| crystal | space group | system | measured | functional | remark | energy of formation [eV per atom] |
|---|---|---|---|---|---|---|
| LuZnF5 | C2/c | - | - | r2SCAN | - | -3.5 |
| Y2Ir2Sn | C2/c, monoclinic | - | - | r2SCAN+rVV10 | - | -0.9 |
| Rb2Ra2S2O | Cm, monoclinic | - | - | r2SCAN | - | -1.8 |
| ZrTi6Ge4 | R-3m, rhombohedral | - | - | r2SCAN | - | -0.7 |
| YAG (yttrium aluminium garnet) | - | - | formation enthalpy -7177 kJ/mol (298 K, calorimetry) | revPBE+D3 | - | -3.3 |
| La2Mg3N4 | P3m1, trigonal | - | - | r2SCAN | - | -1.1 |
| FeCr2O4 | Fd-3m | - | formation enthalpy -341.9 kcal/mol (298 K) | r2SCAN+D3 | D3 may have made this false | -2.2 |
| Rb3Y2PuO6 | C2/m, monoclinic | - | - | r2SCAN | - | -2.9 |
| TiAlAs2 | P63/mmc, hexagonal | - | - | r2SCAN+rVV10 | - | -0.5 |
| (SbxIn1−x)2S3 (x = 0.75) | Pnma, orthorhombic | randomly substituted solid solution | - | r2SCAN+rVV10 | The cell didn't keep the structure that is given, since its atoms moved up to 1.0 Å from their sites, the atoms of one kind of site moved 0.91 Å together and it was strained by 12%, so its values are those of a distorted form | -0.4 |
| TaAu2 | Immm, orthorhombic | - | - | rSCAN | doubtful: it includes the strain energy of another functional's geometry | 0.0 |
| CeEuF6 | Amm2, orthorhombic | - | - | r2SCAN | - | -4.2 |
| Nb2Fe21B6 | Fm-3m, cubic | - | - | r2SCAN | - | -0.2 |
| Cs2NpO4 | I4/mmm | - | formation enthalpy -2.6475 eV/atom (298.15 K) | r2SCAN+U | - | -2.6 |
| W4GaGe | P4/mmm, tetragonal | - | - | HSE06 | doubtful: it includes the strain energy of another functional's geometry | 0.2 |
| Ga2Al3P5 | R3m | - | - | SG4 | - | -0.4 |
| NaTlS2 | P-6m2, hexagonal | - | - | SCAN+rVV10 | - | -0.7 |
| ZrCo3B2 | R-3m, rhombohedral | - | - | r2SCAN | - | -0.5 |
| CsTlHI3 | Cmcm | - | - | r2SCAN+rVV10 | - | -0.8 |
| Tl2CdFeCl6 | P4mm, tetragonal | - | - | r2SCAN+U+rVV10 | - | -1.2 |
| Sc3Ni3Zn | Cmcm, orthorhombic | - | - | r2SCAN | - | -0.5 |
| CaCo3(P2O7)2 | P21/c, monoclinic | - | - | r2SCAN+U | - | -2.4 |
| InGe2SbSe5 | P3m1, trigonal | - | - | SevenNet-l3i5 (machine-learned potential) | doubtful: it includes the strain energy of another functional's geometry | -0.3 |
| W3Ta2Mo7 | Immm, orthorhombic | - | - | r2SCAN | - | -0.1 |
| Ge4SeSTe2 | Pm, monoclinic | (2+2) SL | - | r2SCAN+rVV10 | - | -0.1 |
| La2TiIr4Ge3 | P-4m2, tetragonal | - | - | r2SCAN | - | -0.9 |
| InGaS3 | P61 | - | - | r2SCAN+rVV10 | - | -0.8 |
| LaTh3As4 | Cmmm | - | - | r2SCAN+rVV10 | - | -1.7 |
| CaYZn10 | Pmmm | - | - | r2SCAN | - | -0.3 |
| K2NiSe2 | Immm, orthorhombic | - | - | r2SCAN+rVV10 | - | -1.0 |
| HfZr2Zn3 | P4/mmm, tetragonal | - | - | PBEsol | - | -0.3 |
| Rb2TlGeBr5 | Cmc21, orthorhombic | - | - | r2SCAN+rVV10 | - | -1.3 |